DFT results

1. Li₂O₂ (space group P4₂/mnm): DFT (r2SCAN) (remark: elastically unstable) density 1.98 g/cm³; vs observed: Li2O2 (P63/mmc): density = 2.3 g/cm³
2. Ba₃Ga₂ZrO₈ (space group P-3m1): DFT (r2SCAN) shear modulus 54.2 GPa, Young's modulus 139 GPa, Poisson ratio 0.28, density 5.82 g/cm³, hydrostatic bulk modulus 105 GPa, universal anisotropy index 0.64
3. Na3MnH8 (space group I-42m): hybrid DFT (HSE06) calculated band gap 3.43 eV
4. MgZn₂InGaO₆ (space group Pm), +1.5% biaxial strain in the (001) plane: DFT (r2SCAN) volume 12.1 Å³/atom
5. MnP-type NiSi (space group Pnma), -1% uniaxial strain along [001]: DFT (r2SCAN) phonon-limited resistivity at 300 K 8.9 μΩ cm; vs observed: NiSi (Pnma): resistivity = 20.3 μΩ cm (bulk material, depends strongly on preparation)
6. ScZn₂In (space group P4/mmm): DFT (r2SCAN) quadrupole coupling size (Zn) 7.85 MHz, highest NQR line (Zn) 2.35 MHz, field gradient Vzz (In) 11.2 ×10²¹ V/m², field gradient's asymmetry (In) 0.00, quadrupole coupling size (In) 210 MHz, highest NQR line (In) 35.0 MHz
7. KNiO2 (space group P-3m1): r2SCAN+U calculated least direct gap 1.29 eV
8. NiGa₂ (space group Fm-3m): DFT (r2SCAN) absorption of a small sphere in water (400 to 700 nm) 18 μm²/μm³, absorption of a small sphere in water (700 to 1350 nm) 2.7 μm²/μm³
9. FeZrTe (space group F-43m): DFT (r2SCAN) mean Bader charge (Fe) -0.65 e, mean Bader charge (Zr) 1.39 e, mean Bader charge (Te) -0.75 e
10. K₃LiIrO₄ (space group C2/c): DFT (r2SCAN) energy above hull 0.0 meV/atom, cohesive energy 4.03 eV/atom, density 4.31 g/cm³, formation energy with spin-orbit coupling -1.517 eV/atom
11. U₃O₈ (space group Cmmm): r2SCAN+U shifted to the HSE06 gap refractive index at long wavelengths 2.22, electronic permittivity 4.92, refractive index at 589 nm 2.31, birefringence at long wavelengths 0.172, birefringence at 589 nm 0.200, onset of direct absorption at 1 per μm 2.76 eV
12. Ag2Au2Bi (space group C2/m): DFT (r2SCAN) interband ε2 (0.5 eV) 72, interband ε2 (0.75 eV) 63, interband ε2 (1 eV) 48, interband ε2 (1.25 eV) 36, interband ε2 (1.5 eV) 33, interband ε2 (2 eV) 22
13. MgHgGe₂As₄ (space group I-4), -2.4% uniaxial strain along [001]: PET-OMAD-S (machine-learned potential) energy relative to the unstrained cell 1.791 meV/atom, uniaxial stress, positive in tension -0.949 GPa
14. SrAg2Zn2 (space group I4/mmm): DFT (r2SCAN) energy of formation -0.21 eV/atom
15. Ti₂Pt₄Cu₃ (space group C2/m): DFT (r2SCAN) field gradient Vzz (Ti) 2.81 ×10²¹ V/m², field gradient's asymmetry (Ti) 0.47, quadrupole coupling size (Ti) 16.8 MHz, highest NQR line (Ti) 3.51 MHz
16. TiRuRhGa (space group F-43m), at 300 K: DFT (r2SCAN) lattice thermal conductivity 25 W/(m K), isotopically pure lattice thermal conductivity 28 W/(m K), lattice thermal conductivity in 100 nm grains 17 W/(m K), lattice thermal diffusivity 9.1 mm²/s, isochoric heat capacity 2.75 MJ/(m³ K), heat capacity weighted anharmonic linewidth percent of frequency 0.30
17. Sc₆AsSe₃ (space group P2₁/m): DFT (r2SCAN) energy of formation -1.35 eV/atom
18. Rb2Y2NpS6 (space group C2/m): r2SCAN+rVV10 shifted to the HSE06 gap refractive index at 589 nm (perpendicular to the ab plane) 2.03, refractive index at 589 nm (along a) 2.20, refractive index at 589 nm (along b) 2.21
19. a-BH (atomic ratio B:H = 68:32, 2.122 g/cm3): r2SCAN with HSE06's shift (remark: a learned potential made the glass; this method failed a lab check: refractive index) refractive index at 633 nm 3.145
20. spinel ZnGa₂O₄ (space group Fd-3m), -1.5% uniaxial strain along [111]: LC-ωPBE calculated band gap 9.91 eV
21. Cu₂MnTiO₆ (space group P1): r2SCAN+U calculated band gap 1.19 eV
22. ordered SnS₀.₂Se₀.₈(100) surface (space group I4/mmm), 8.4 Å film: DFT (LDA) calculated band gap 0.65 eV
23. NaYIrO4 (space group Amm2), (013) surface: DFT (r2SCAN) surface energy 1.17 J/m2
24. Na₃GeS₃ (space group P2₁/c): DFT (r2SCAN) volume 22.6 Å³/atom
25. Zn₃Ta₁₄S₂₄ (space group P1): DFT (r2SCAN) bulk over shear modulus 1.78, longitudinal sound speed 4.82 km/s, transverse sound speed 2.73 km/s, mean sound speed 3.04 km/s, Debye temperature 344 K, minimum lattice thermal conductivity 0.83 W/(m K)
26. BaAg₂GeSeS₃ (space group P1): r2SCAN+rVV10 mean phonon frequency (Ag) 72 cm-1, mean phonon frequency (Ba) 82 cm-1, mean phonon frequency (Ge) 209 cm-1, mean phonon frequency (Se) 143 cm-1, mean phonon frequency (S) 232 cm-1
27. FeCoNi₂ (space group I4/mmm): DFT (r2SCAN) density of states within about 0.2 eV of the Fermi level 0.557 states/eV per atom, mean Fermi velocity 4.310 10⁵ m/s, spin polarisation near the Fermi level -51.74 %, largest spin moment on one atom 2.977 μB
28. gamma-Si3N4 (space group Fd-3m): PBEsol+D3(BJ) calculated smallest direct gap 3.395 eV; vs observed: band gap = 5.05 eV
29. Sr₂BiScO₆ (space group P2₁/c): DFT (r2SCAN) elastic constant (C11) 237 GPa, elastic constant (C12) 99.7 GPa, elastic constant (C13) 94.2 GPa, elastic constant (C22) 233 GPa, elastic constant (C23) 81.3 GPa, elastic constant (C33) 250 GPa
30. melilite-type Na₂ZnV₂O₇(101) surface, terminated by O (out of 3 O) over Na, 2 O (out of 3 O) and V: DFT (r2SCAN) filled surface states above valence top 0.59 eV, tensile surface stress averaged over directions 0.7 N/m
31. LiSrSb (space group Pnma), (001) surface, ending in Sr over Sb, from the bulk band edges: hybrid DFT (HSE06) surface electron affinity 1.12 eV
32. SrGe7P12 (space group R-3), (11-20) surface, ending in Ge over P, from the bulk band edges: hybrid DFT (HSE06) surface ionization energy 5.06 eV